First-principles data

According to PBEsol+DMFT, Hf1 S6 Sn1 V1 [P312] has an electronic specific heat coefficient of 20.709 mJ/(mol K²). According to r2SCAN+rVV10, Ac1 Ca2 N1 Sn1 [P4/mmm] has a ΔE_hull of 0.0 meV/atom, a crystal binding energy relative to isolated atoms of 4.42 eV/atom, a density of states at the Fermi energy of 0.03 per eV per atom, a Sommerfeld parameter γ from the bare DOS at E_F of 0.30 mJ/(mol K²), a density of 5.69 g/cc and a formation energy per atom including spin-orbit coupling of -1.121 eV/atom. According to r2SCAN meta-GGA, In3 La1 [Pm-3m] has a Δ_SC of 0.21 meV, a relative spread of the superconducting gap of 30 %, a London magnetic penetration depth of 42 nm, a ξ of 510 nm, a phonon-enhanced Sommerfeld coefficient of 8.7 mJ/(K² mol of formula units) and a total DOS at the Fermi level (both spins) of 0.58 per eV per atom. As measured, it has a Sommerfeld coefficient of 6.28 mJ/(mol K²). According to r2SCAN, quasi-harmonic to first order, at constant pressure, with the electrons' part, if any, Al1 Co4 Fe3 [P4/mmm] has a r2SCAN isobaric heat capacity at room temperature of 180.8 J/(mol K).